Simulation summary

MoP2Si2Te2 (P-6m2, #187) / an independent-particle absorption spectrum (r2SCAN+rVV10, shifted to HSE06's gap) / Δn at 589 nm: 1.183 / n(589 nm): 4.28 / calculated absorption onset relative to the band gap: 0.72 eV
AsCuK2 (Cmcm, #63) / an independent-particle absorption spectrum (r2SCAN+rVV10, shifted to HSE06's gap) / Δn at 589 nm: 0.716 / n(589 nm): 2.92 / calculated absorption onset relative to the band gap: 0.40 eV
ordered Hf0.5Zr0.5O2 (P21/c, #14) / an independent-particle absorption spectrum (r2SCAN, shifted to HSE06's gap) / Δn at 589 nm: 0.116 / n(589 nm): 2.08 / calculated absorption onset relative to the band gap: 0.59 eV
CsBr4Cl (P21/m) / an independent-particle absorption spectrum (r2SCAN+rVV10, shifted to HSE06's gap) / Δn at 589 nm: 0.860 / n(589 nm): 2.21 / calculated absorption onset relative to the band gap: 0.30 eV
rhombohedral BaTiO3 (R3m) / an independent-particle absorption spectrum (r2SCAN, shifted to HSE06's gap) / Δn at 589 nm: 0.085 / n(589 nm): 2.28 / calculated absorption onset relative to the band gap: 0.37 eV; vs expt.: BaTiO3 (P4mm): size of the birefringence = 0.07 (single crystal), refractive index = 2.368 (at 589.3 nm, 298 K, constant from 20 to 105 C)
Br3Cl3In2Zr (R3, #146) / an independent-particle absorption spectrum (r2SCAN+rVV10, shifted to HSE06's gap) / Δn at 589 nm: 0.091 / n(589 nm): 2.29 / calculated absorption onset relative to the band gap: 0.18 eV
K2Mg2O6Te (C2/m, #12) / an independent-particle absorption spectrum (r2SCAN, shifted to HSE06's gap) / Δn at 589 nm: 0.032 / n(589 nm): 1.70 / calculated absorption onset relative to the band gap: 0.58 eV
Ag2O7P2Zn (P42/mnm, #136) / an independent-particle absorption spectrum (r2SCAN, shifted to HSE06's gap) / Δn at 589 nm: 0.013 / n(589 nm): 1.73
AsCsZn (P63/mmc, #194) / an independent-particle absorption spectrum (r2SCAN+rVV10, shifted to HSE06's gap) / Δn at 589 nm: 0.890 / n(589 nm): 3.14 / calculated absorption onset relative to the band gap: 0.05 eV
BaCuScTe3 (Cmcm, #63) / an independent-particle absorption spectrum (r2SCAN+rVV10, shifted to HSE06's gap) / Δn at 589 nm: 0.810 / n(589 nm): 3.67 / calculated absorption onset relative to the band gap: 0.44 eV
Rb2Te2 (Pbam, #55) / an independent-particle absorption spectrum (r2SCAN+rVV10, shifted to HSE06's gap) / Δn at 589 nm: 1.577 / n(589 nm): 3.03 / calculated absorption onset relative to the band gap: 0.59 eV
alpha-CdP2 / an independent-particle absorption spectrum (r2SCAN+rVV10, shifted to HSE06's gap) / Δn at 589 nm: 0.111 / n(589 nm): 3.26 / calculated absorption onset relative to the band gap: 0.39 eV; vs expt.: CdP2 (P43212): refractive index = 3.422 (single crystal, at 632.8 nm, in the basal plane, 293 K)
Cd3O8P2Zn2 (P21/c, #14) / an independent-particle absorption spectrum (r2SCAN+rVV10, shifted to HSE06's gap) / Δn at 589 nm: 0.976 / n(589 nm): 2.52 / calculated absorption onset relative to the band gap: 0.34 eV
AgI3 (C2, #5) / an independent-particle absorption spectrum (r2SCAN+rVV10, shifted to HSE06's gap) / Δn at 589 nm: 4.665 / calculated absorption onset relative to the band gap: 0.06 eV
O5SnZr2 (P21/c, #14) / an independent-particle absorption spectrum (r2SCAN, shifted to HSE06's gap) / Δn at 589 nm: 0.078 / n(589 nm): 2.44 / calculated absorption onset relative to the band gap: 0.26 eV
Hg3SnF6 (C2/m) / an independent-particle absorption spectrum (r2SCAN, shifted to HSE06's gap) / Δn at 589 nm: 0.981 / n(589 nm): 2.21 / calculated absorption onset relative to the band gap: 0.36 eV